Calculated properties

| compound | space group | system | measured | method | volume [Å³ per atom] |
|---|---|---|---|---|---|
| fluorite-type PtSn2 | Fm-3m | +3% uniaxial strain along [111] | unstrained PtSn2 (Fm-3m): volume 22.19 Å³/atom (diffraction) | PBEsol | 22.6 |
| NaSc₂InS₄ | R3̄m | - | - | r2SCAN+rVV10 | 21.1 |
| SrGaSnH | P3m1 | +1.6% biaxial strain in the (0001) plane | unstrained SrGaSnH (P3m1): volume 22.59 Å³/atom (diffraction) | MACE-MPA-0 (machine-learned potential) | 22.3 |
| 2H delafossite CuInO₂ | - | at 8 GPa | CuInO2 (R-3m) at ambient pressure: volume 13.60 Å³/atom (diffraction) | PET-MAD-S 1.6+D3(BJ) (machine-learned potential) | 12.8 |
| ScGe₂F₇ | C2 | - | - | r2SCAN+D4 | 15.0 |
| Hg₂SnCl₄ | I4/m | - | - | r2SCAN+rVV10 | 28.4 |
| rock-salt TbS | - | - | volume 20.98 Å³/atom (diffraction) | PBE | 21.4 |
| B2 PdCu | - | - | volume 13.34 Å³/atom (diffraction) | PET-OMat-S (machine-learned potential) | 13.6 |
| HgVAsO₆ | P3 | - | - | r2SCAN+rVV10 | 11.4 |
| TiSi₅O₁₂ | I222 | - | - | r2SCAN | 14.7 |
| chalcopyrite CuGaS₂ | I4̄2d | - | volume 18.72 Å³/atom (diffraction) | PBEsol | 18.3 |
| Sr₂LaAlO₅ | Ima2 | - | - | r2SCAN | 14.4 |
| CaCl₂ | Fm3̄m | - | CaCl2 (Pnnm): volume 28.09 Å³/atom (diffraction) | PBEsol | 24.2 |
| Ga3AlP4 | P-43m | - | - | LDA | 20.1 |
| KCa₇ | Im3̄m | - | - | r2SCAN | 45.5 |
| Cs₂Tl₂Br₃Cl₃ | Fmm2 | -0.8% uniaxial strain along [010] | - | MACE-MPA-0 (machine-learned potential) | 39.3 |
| RhO₂ | P4₂/mnm | -3% biaxial strain in the (110) plane | - | r2SCAN | 9.9 |
| hcp Y | P6₃/mmc | +0.75% biaxial strain in the (11-20) plane | unstrained Y (P63/mmc): volume 33.79 Å³/atom (diffraction) | PBE | 33.4 |
| hcp Zn | P6₃/mmc | - | volume 15.21 Å³/atom (diffraction) | r2SCAN | 14.4 |
| c-BAs | - | +3% biaxial strain in the (001) plane | unstrained BAs (F-43m): volume 13.63 Å³/atom (diffraction) | PBE+D4 | 14.2 |
| RbNa₂LuF₆ | P4₂ | - | - | r2SCAN | 15.5 |
| silver subfluoride (Ag₂F) | - | - | volume 14.56 Å³/atom (diffraction) | LDA | 13.6 |
| MoNbAlC | P-6m2 | - | - | LDA | 13.5 |
| InGaAlN₃ | P3m1 | - | - | LAK | 12.8 |
| ZnO | - | at 4 GPa | ZnO (P63mc) at ambient pressure: volume 11.90 Å³/atom (298 K, diffraction) | PET-OMat-S (machine-learned potential) | 12.0 |
| KLaTe₂ | R3̄m | - | volume 38.36 Å³/atom (diffraction) | r2SCAN+rVV10 | 38.5 |
| (NH4)3Si4H8Cl3 | P2 | - | - | r2SCAN+rVV10 | 11.1 |
| RhGeS | P2₁/c | - | - | PBE | 16.8 |
| Cs₂CaCl₄ | I4/mmm | - | - | HSEsol | 34.6 |
| T2-MgAl2C2 | P-3m1 | +2% uniaxial strain along [11-20] | unstrained MgAl2C2 (P-3m1): volume 11.49 Å³/atom (298 K, diffraction) | PBEsol | 11.5 |
| BaAgAs | P6₃/mmc | - | volume 27.32 Å³/atom (diffraction) | LDA | 25.9 |
| rutile GeO2 | P42/mnm | - | volume 9.21 Å³/atom (diffraction) | PET-OMAD-S (machine-learned potential) | 9.4 |